When ThNiCd (Cmcm) is calculated with r2SCAN, the resistivity times mean free path along worst axis is 35.6 ×10⁻¹⁶ Ω m².
We ran r²SCAN+U on denningite-type CuMnTe4O10 (300 K) and found that its cubic forces at classical thermal displacements percent of harmonic is 16, its four phonon percent of heat carrying phonons scattering is 17 and its tunnelling percent of conductivity is 32.
We ran HSE06 on BaNb(BO3)2 (R-3) and found that its sizes of the largest moments within atomic spheres (Nb) is 0.50 μB.
We ran r²SCAN with HSE06 band edges on a vacancy on the zinc sublattice (VZn) in ZnSe and found that its transition level above valence band (-1/-2) is 0.98 eV and its transition level below conduction band (-1/-2) is 1.44 eV.
When RbKSnSe3 (P-1) is calculated with r2SCAN, the r2SCAN gap without the coupling is 2.16 eV.
When RbNaCd2Br6 (R3) is calculated with r²SCAN+rVV10, the hole mass (in the ab plane) is 2.7 m_e and the hole mass (along c) is 0.90 m_e.
When Pb2TmPaS6 (R3) is calculated with r²SCAN+rVV10, the electron mass (along c) is 38 m_e.
We ran r2SCAN on Y3Mg3PdGe2 (P-62m) and found that its colour CIELAB (L*) is 75, its colour CIELAB (a*) is 2, its colour CIELAB (b*) is -4 and its colour CIELAB (C*) is 4.
We ran r2SCAN on ordered Sn0.875Ge0.125O2 (Immm) and found that its thermal expansion at 300 K (a) is 3.9 ppm/K, its thermal expansion at 300 K (b) is 4.4 ppm/K and its thermal expansion at 300 K (c) is 3.6 ppm/K.
When GdScO3 (Imma) is calculated with r2SCAN, the Neel temperature is 4.8 K, the mean field temperature is 7.6 K, the Curie Weiss temperature is -5.1 K, the magnon bandwidth is 0.60 meV, the fastest magnon speed is 0.20 km/s and the slowest magnon speed is 0.14 km/s. Experiment gives GdScO3 (Pnma) a Néel temperature of 2.6 K (by magnetisation and heat capacity, on a single crystal) and a Curie-Weiss temperature of -6 K (approximate, Curie-Weiss fit 1.2-80 K, magnetic susceptibility).
We ran r2SCAN on HgBeS2 (Cm) and found that its electron mass (along c) is 0.21 m_e, its electron mass (along b) is 0.23 m_e and its electron mass (normal to the bc plane) is 0.32 m_e.
When a potassium-for-barium substitution (KBa) in double perovskite Ba2ScTaO6 (Fm-3m) (optimal growth conditions for forming the defect) is calculated with r²SCAN with HSE06 band edges (remark: further charges may be stable), the formation energy with Fermi level in mid gap is -0.55 eV.
When SmIr2Si2 (I4/mmm) is calculated with r2SCAN, the mean linear thermal expansion at 300 K is 7.0 ppm/K, the mean linear thermal expansion from 300 to 1000 K is 7.5 ppm/K, the fully quasi harmonic thermal expansion at 300 K is 7.3 ppm/K, the mean Gruneisen parameter at 300 K is 1.67, the thermal pressure at 300 K is 3.7 MPa/K and the zero point swelling is 0.35 % of volume.
We ran r²SCAN+U on ZnNiGaO4 (C2/c) (at 300 K) and found that its lattice thermal conductivity within one 100 nm grain (a) is 11 W/(m K), its lattice thermal conductivity within one 100 nm grain (b) is 9.7 W/(m K) and its lattice thermal conductivity within one 100 nm grain (c) is 11 W/(m K).
When U2Np3O10 (P-1) is calculated with r²SCAN+U, the sizes of spin moments (with spin-orbit coupling, U) is 1.57 μB, the sizes of spin moments (with spin-orbit coupling, Np) is 2.55 μB and the net spin moment (with spin-orbit coupling) is 12.41 μB per formula unit.
When Rb2Ge2SbBi (Cm) is calculated with HISS, the volume is 35 Å³/atom.
When CdMg2ZnS4 (P3m1) (ordered, space group P3m1, 30% unlike pairs) is calculated with HSE06, the energy of formation is -1.2 eV/atom.
We ran r²SCAN+rVV10 on Ba2InBiSb (P2_1/m) and found that its resistivity times mean free path along worst axis is 483 ×10⁻¹⁶ Ω m².
We ran r2SCAN on Co2TiGe (Fm-3m) and found that its mean on site force constant (Co) is 144 N/m, its mean on site force constant (Ti) is 200 N/m and its mean on site force constant (Ge) is 168 N/m.
When La6Mg23Te (Fm-3m) is calculated with r2SCAN, the nearest neighbours (Mg–Mg) is 3.00 Å and the nearest neighbours (La–Te) is 3.21 Å.
We ran r2SCAN on TaPt5Cu2 (I4/mmm) and found that its field gradient Vzz (Ta) is -7.78 ×10²¹ V/m², its field gradient's asymmetry (Ta) is 0.00, its quadrupole coupling size (Ta) is 596 MHz, its highest NQR line (Ta) is 128 MHz, its field gradient Vzz (Cu) is 0.16 ×10²¹ V/m² and its field gradient's asymmetry (Cu) is 0.00.
We ran r²SCAN+U on Sr3MnTa2O9 (P-3m1) and found that its sizes of spin moments (with spin-orbit coupling, Mn) is 4.16 μB.
When Y2Pd2Zn3 (C2/m) is calculated with r2SCAN (remark: metallic, and in good metals electrons carry most of the heat), the bulk over shear modulus is 2.82, the longitudinal sound speed is 4.34 km/s, the transverse sound speed is 2.13 km/s, the mean sound speed is 2.39 km/s, the Debye temperature is 268 K and the minimum lattice thermal conductivity is 0.68 W/(m K).
We ran r²SCAN+rVV10 with HSE06 band edges on a Si(110) [Fd-3m]/InGaSb2(100) [P-4m2] [zincblende (110)] junction and found that its valence offset (film less substrate) is -0.42 eV and its conduction offset (film less substrate) is 0.59 eV.